Calculated properties

compound	space group	case	lab value	functional	remark	result
HfSiO4	I41/amd	F on O's site next to P on Si's site	-	r2SCAN	the host may rearrange around F_O(-1)	pairing energy (F$_{O}$[−1] + P$_{Si}$[+1] ⇌ (F$_{O}$–P$_{Si}$)[0], > 0 is attractive) 2.11 eV
YPu$_2$Br$_6$	C2/m, #12	-	-	r²SCAN+rVV10	-	Fermi-level density of states g(E$_F$) in the presence of SOC 0.82 per eV per atom
La$_2$Pd$_3$Ge$_2$	C2/m, #12	-	-	r2SCAN	-	interband imaginary permittivity ε″ at 3 eV 14; interband imaginary permittivity ε″ at 5 eV 7.8
BaCu$_2$SiSeS$_3$	P1, #1	-	-	r2SCAN	-	r2SCAN band gap without spin-orbit coupling 1.85 eV
Li$_2$TlPBr$_6$	R-3, #148	-	-	MACE-MPA-0 (machine-learned potential)	-	volume 31.5 A^3/atom
In$_2$Ti$_6$Si$_2$O(PO$_4$)$_{12}$	R-3, #148	-	-	r2SCAN	-	n(In 5s) per atom summed over filled states 0.5; occupied In 5s band centre relative to the VBM -6.72 eV; n(In 5p) per atom summed over filled states 0.7; occupied In 5p band centre relative to the VBM -5.02 eV; n(Ti 3d) per atom summed over filled states 1.9; occupied Ti 3d band centre relative to the VBM -3.89 eV
Ti$_5$Mn$_4$Ag	P4/mmm, #123	-	-	r2SCAN	-	resistivity × MFP, worst axis 18.8 ×10⁻¹⁶ Ω m²; charge-current spin polarization P$_j$ -2 %
Mn$_7$Al$_{12}$	P-1, #2	-	-	r2SCAN	-	elastic constant C$_{44}$ 79.4 GPa; elastic constant C$_{55}$ 71.7 GPa; elastic constant C$_{66}$ 80.9 GPa; elastic constant C$_{14}$ 0.2 GPa; elastic constant C$_{15}$ -9.6 GPa; elastic constant C$_{16}$ 3.0 GPa
NH$_4$Zr$_2$(PO$_4$)$_3$	R3c, #161	-	-	r2SCAN	-	effective mass of electrons in the (001) plane 7.3 mₑ; electron mass parallel to the c-axis 3.8 mₑ
dicobalt boride	I4/mcm, #140	ISPIN = 1	-	PBEsol	-	density of states within about 0.4 eV of the Fermi energy 1.587 states/eV per atom; E − E(FM start) 56.42 meV per Co atom
ordered SrTa$_{0.5}$Nb$_{0.5}$F$_7$	Pm, #6	(001)-plane biaxial strain: -0.75%	-	PBEsol	-	strain energy 0.424 meV per atom; mean biaxial stress (tension positive) -0.690 GPa
FrAlCl4	Pnma	-	-	r²SCAN+rVV10	-	calculated band gap 6.07 eV
KZnPO4	Pna21	(100) surface, ending in half a plane of K over O, Zn, PO, 2 O, 2 O, PO, Zn, O, 2 K and O, from the bulk band edges	-	HSE06	-	E$_{vac}$ − E$_{CBM}$ 0.75 eV
YCu3Al2	Cmmm	-	-	r2SCAN	-	magnetic moment per atom 0.00 μB/atom
Rb$_2$In$_2$(Te$_4$O$_{10}$)(TeO$_3$)$_2$	P-1, #2	-	-	LDA	-	calculated minimum direct band gap 3.01 eV
Ru2Ge3	Pbcn	(100) surface, ending in half a plane of Ge over Ge and 2 Ru, from the bulk band edges	-	HSE06	-	E$_{vac}$ − E$_{CBM}$ 3.72 eV
Y$_2$TaIr$_3$	P6$_3$/mmc, #194	-	-	r2SCAN	-	minimum Ta–Ir interatomic distance 2.66 Å; minimum Y–Ir interatomic distance 3.01 Å
Ru$_2$Pt$_7$	P-31m, #162	-	-	r²SCAN+SOC	-	density of states within about 0.2 eV of the Fermi energy 1.339 states/eV per atom
lithium iodide (100) covered by distrontium germanide (001)	-	-	-	r²SCAN+rVV10 with HSE06 band edges	-	valence band lineup (Sr$_2$Ge measured from LiI) 3.21 eV; conduction band lineup (Sr$_2$Ge measured from LiI) -0.973 eV
γ-MoC	P-6m2	-	-	r2SCAN	-	ε$_1$ at 633 nm 21; imaginary dielectric function ε$_2$(633 nm) 15
Mg4Hg2CdGa	I4/mcm	(101) surface	-	r2SCAN	-	workfunction 3.94 eV
4H-carborundum	-	-	electronic permittivity = 6.78 (4-layer polytype, along c, fit to measured refractive indices)	r2SCAN	-	bandgap temperature coefficient dE_g/dT at 300 K -0.22 meV/K; zero-point motion correction to the bandgap -209 meV; E$_g$(300 K) − E$_g$(static lattice) -241 meV; change in band gap from 0 to 300 K -32 meV; mean optical dielectric constant 6.60
Li$_8$HgGa$_2$	R-3m, #166	-	-	r2SCAN	-	D(E$_F$) 0.35 per eV per atom
Sc$_3$RuGa$_3$Sn$_2$	P-62m, #189	-	-	r2SCAN	-	electric field gradient V$_{zz}$ at Sc -1.68 ×10²¹ V/m²; EFG asymmetry parameter η at the Sc site 0.62; absolute value of the nuclear quadrupole coupling constant of scandium 8.95 MHz; max. NQR freq. (Sc) 1.84 MHz; electric field gradient V$_{zz}$ at Ru 1.60 ×10²¹ V/m²; EFG asymmetry parameter η at the Ru site 0.00